Computed values

At the PBEsol level, 413 MAX phase AlN3Ti4 shows a volume of 11 Å³/atom. As measured, it has a volume of 11.33 Å³/atom (diffraction). At the HSE06 level, Al2Cu2Nb2NiRh (P-4m2, no. 115) shows a volume of 14 Å³/atom. At the PBEsol level, Al3GaInN7Y2 (Cm, no. 8) shows a volume of 13 Å³/atom. At the r²SCAN+U+rVV10 level, CrI2 (C2/m, no. 12) shows a volume of 34 Å³/atom. In the lab, CrI2 (Cmc21) shows a volume of 33.43 Å³/atom (diffraction). At the r2SCAN level, Ti3CrPt12 (P4/mmm) shows a volume of 15 Å³/atom. According to r²SCAN+rVV10, K4HoAc3S8 (R-3m) has a volume of 29 Å³/atom. At the r2SCAN level, Cs2CuF4 (I4/mmm, no. 139) shows a volume of 24 Å³/atom. At the r2SCAN level, PrNiIn (P-62m) shows a volume of 22 Å³/atom. According to r²SCAN+U, Ag2Cu3F10 (P1, no. 1) has a volume of 13 Å³/atom. At the HSE06 level, RbSeO4 (P-1) shows a volume of 20 Å³/atom. According to PET-OMAD-S (machine-learned potential), chalcopyrite AgGaSe2 has a volume of 24 Å³/atom. Experiment gives AgGaSe2 (I-42d) a volume of 24.42 Å³/atom (diffraction). At the r²SCAN+rVV10 level, C4H16Br6N2Sn (Pnnm, no. 58) shows a volume of 14 Å³/atom. According to r2SCAN, HfMnSb2 (P-3m1, no. 164) has a volume of 23 Å³/atom. At the r2SCAN level, Fe3RuTa4 (P4/mmm, no. 123) shows a volume of 15 Å³/atom. According to PBEsol, Al4NSb3 (Cm, no. 8) has a volume of 25 Å³/atom. According to PET-OMAD-S (machine-learned potential), YScTl2S4 (P2/m) has a volume of 24 Å³/atom. According to r2SCAN, beta-Be3N2 has a volume of 7 Å³/atom. Experiment gives Be3N2 (Ia-3) a volume of 6.75 Å³/atom (diffraction). According to MS2, Cs2AuH5 (I4mm) has a volume of 23 Å³/atom. According to r2SCAN, a substitutionally disordered alloy of Cr0.25Zr0.75N (Fm-3m, no. 225) has a volume of 11 Å³/atom. At the r2SCAN level, MgMn2S4 (Imma) shows a volume of 19 Å³/atom. At the PET-OMAD-S (machine-learned potential) level, NiPt2Te6 (R-3) shows a volume of 23 Å³/atom. At the r2SCAN level, BaCuO2SeSr (I4/mmm, no. 139) shows a volume of 19 Å³/atom. According to r2SCAN, As2BaCu2 (P4/nmm, no. 129) has a volume of 20 Å³/atom. According to r2SCAN, a random alloy of In0.667Sc5.333WO12 (R-3) has a volume of 11 Å³/atom. At the HSE06+D3 level, chalcopyrite AlLiTe2 shows a volume of 28 Å³/atom. At the HSE06 level, Co2RhTi (I4/mmm, no. 139) (4.5 GPa) shows a volume of 12 Å³/atom. According to r2SCAN, BS3Se4Y8 (R-3m, no. 166) has a volume of 22 Å³/atom. At the MACE-MPA-0 (machine-learned potential) level, CoCuTa10 (C2/m, no. 12) shows a volume of 17 Å³/atom. At the r2SCAN level, Ba2CmRuO6 (Fm-3m) shows a volume of 15 Å³/atom. At the PBEsol level, H2Hf2N (P-3m1, no. 164) shows a volume of 10 Å³/atom. At the PBEsol level, HfO8Zr3 (Pmm2, no. 25) shows a volume of 11 Å³/atom. At the PBEsol level, Pd2Ni2Zn3 (R-3m) shows a volume of 13 Å³/atom.